Simulation summary

compound  space group  system  method  remark  result  experiment
MgBeF$_4$  I4$_1$/a, tetragonal  -  r²SCAN  -  theoretical minimum direct band gap 8.77 eV  -
Na$_2$HoIn$_3$  P$\bar{3}$m1, trigonal  -  r²SCAN  -  E$_f$ -0.30 eV/atom  -
La$_2$MgTiO$_6$  Pmma, orthorhombic  -  r²SCAN  -  mass per unit volume 6.08 g/cm³; energy above the convex hull of competing phases 28 meV atom⁻¹; cohesive energy (E$_{coh}$) 6.67 eV/atom  -
alpha-Sr3(PO4)2  R-3m  -  G0W0 from r2SCAN  -  minimum direct gap from r²SCAN-based G₀W₀ 8.95 eV; smallest vertical gap minus band gap by single-shot GW on r2SCAN orbitals 0.16 eV  -
CdUO$_4$  Cmmm, orthorhombic  -  r2SCAN+rVV10  -  magnetization M 0.00 μ_B/atom  -
LiMgHg  P6$_3$/mmc, hexagonal  -  r²SCAN  -  fraction of incident solar radiation absorbed by a flat surface 17 %; localized surface plasmon resonance quality factor −ε$_1$/ε$_2$ at 800 nm 1.41; R at 800 nm 83 %; visible light transmission (VLT) at 10 nm film thickness 29 %; polarization-dependent reflectance difference (800 nm) 2 points; ratio of the second-largest to the largest principal plasma energy 1  -
CaIn2Te4  I422  -  r2SCAN+rVV10  -  magnetization M 0.00 μ_B/atom  -
AcPdPbBi  P4/nmm  -  PBE  -  volume per atom 29.7 A^3/atom  -
ZrCuAl$_2$  R$\bar{3}$m, rhombohedral  -  r²SCAN  -  mass per unit volume 5.41 g/cm³; energy above the convex hull of competing phases -13 meV atom⁻¹; cohesive energy (E$_{coh}$) 4.71 eV/atom; Fermi-level density of states 0.25 per eV per atom  -
Ba3Zr3O6N2  P4/mmm  -  r²SCAN  -  magnetization M 0.00 μ_B/atom  -
layered perovskite Sr$_2$TiO$_4$  -  biaxially strained by -2% in the (001) plane  PBE  -  theoretical minimum vertical band gap 2.283 eV  -
γ′-TaCo$_3$  -  -  r²SCAN  -  volume per atom 11.8 A^3/atom  volume = 12.36 Å³/atom (diffraction)
Ca2Ga2O2Se3  P-3m1  -  optB86b-vdW  -  magnetization M 0.00 μ_B/atom  -
trigonal Mg$_3$Sb$_2$  -  biaxially strained by -1.5% in the (0001) plane  PBEsol  doubtful: the gap is so narrow that the bands may be inverted  directionally averaged hole effective mass (harmonic mean) 0.179 m0  unstrained Mg3Sb2 (hexagonal, P-3m1): hole mass = 0.57 m_e (density-of-states)
Pd$_5$TlSe  P4/mmm, tetragonal  -  r²SCAN  -  room-temperature resistivity 30.4 uOhm cm  -
Ca2FeP2  Ibam  -  PBE  -  mass per unit volume 3.09 g/cm³; energy above the convex hull of competing phases 126 meV atom⁻¹; cohesive energy (E$_{coh}$) 4.02 eV/atom; Fermi-level density of states 0.26 per eV per atom  -
Sr$_2$NbMoO$_6$  P4/mcc, tetragonal  -  r²SCAN  -  maximum local magnetic moment 1.21 Bohr magnetons; magnetization 0.00 T; lowest energy among non-FM spin configurations, referenced to FM -286 meV per magnetic atom  -
Rb  Im$\bar{3}$m, cubic  biaxially strained by +0.8% in the (111) plane  PBE  -  bulk resistivity × MFP, basal plane 25.01 10⁻¹⁶ Ω m²; (ρλ)_c 25.14 10⁻¹⁶ Ω m²  -
Pr$_6$Fe$_{13}$Cu  I4/mcm, tetragonal  -  r²SCAN  4f moments left out  maximum local magnetic moment 2.90 Bohr magnetons; magnetization 0.97 T; magnitude of the spin polarization at the Fermi level 35 %; lowest energy among non-FM spin configurations, referenced to FM 146 meV per magnetic atom  -
BaNi$_4$Se$_6$  C2/m, monoclinic  -  r²SCAN  -  bulk modulus B$_0$ 37 GPa  -
HgCd$_2$S$_2$Se  P3m1, trigonal  -  Stillinger-Weber (force field)  -  min. optical phonon freq. at Γ (imag. as negative) 57.68 1/cm  -
AgLiTaNbO$_6$  R3, rhombohedral  -1% axial strain in the [0001] direction  PBE  doubtful  directionally averaged hole effective mass (harmonic mean) 1.886 m0  -
beta-quartz GeO2  P6222  -  PET-OMat-S+D3(BJ) (machine-learned potential)  -  volume per atom 16.6 A^3/atom  GeO2 (P42/mnm): volume = 9.26 Å³/atom (diffraction)
Lu2Ir2B8H  Pm  no spin  r²SCAN  -  E$_f$ -0.47 eV/atom  -
MgZrGe  Pnma, orthorhombic  compare: mixture  PBE against the same mixture  -  ΔE$_{PBE}$ vs. competing-phase mixture 65 meV atom⁻¹  -
NaCaAu$_2$Sb$_2$  P3m1, trigonal  -  r2SCAN+rVV10  -  mass per unit volume 8.34 g/cm³; cohesive energy (E$_{coh}$) 3.40 eV/atom; Fermi-level density of states 0.30 per eV per atom  -
hexagonal TiB$_2$  -  -  PET-OMAD-S (machine-learned potential)  -  single-crystal elastic constant C44 238.8 GPa; Poisson's ratio (Hill) 0.118; longitudinal wave speed c$_L$ in a polycrystal 11.17 km/s; polycrystalline shear wave velocity 7.354 km/s; θ$_D$ from elastic constants 1180 K  C44 = 250 GPa (hexagonal, single crystal, 298 K), Poisson's ratio = 0.1144 (ceramic, hot pressed, 98.9% TiB2, 1% void fraction), longitudinal speed of sound = 11.3 km/s (ceramic, elastic shock wave velocity), transverse speed of sound = 7000 m/s (ceramic), Debye temperature = 1217 K (from elastic constants, resonant ultrasound spectroscopy)
Au$_2$AsCl  R3m, rhombohedral  -  PBEsol+D4  -  volume per atom 21.9 A^3/atom  -
Li7P5  Cm  -  LAK  -  mass per unit volume 1.74 g/cm³; energy above the convex hull of competing phases 41 meV atom⁻¹  -
W$_3$Ta  P4$_2$/mmc, tetragonal  -  EAM (force field)  -  volume per atom 17.1 A^3/atom  -
FeTaO$_4$  P2/c, monoclinic  -  PBE  -  mass per unit volume 6.57 g/cm³; energy above the convex hull of competing phases 37 meV atom⁻¹; cohesive energy (E$_{coh}$) 6.41 eV/atom  -
Li$_5$GaS$_4$  P2$_1$/m, monoclinic  -  r²SCAN  -  mass per unit volume 2.30 g/cm³; energy above the convex hull of competing phases 15 meV atom⁻¹; cohesive energy (E$_{coh}$) 3.62 eV/atom  -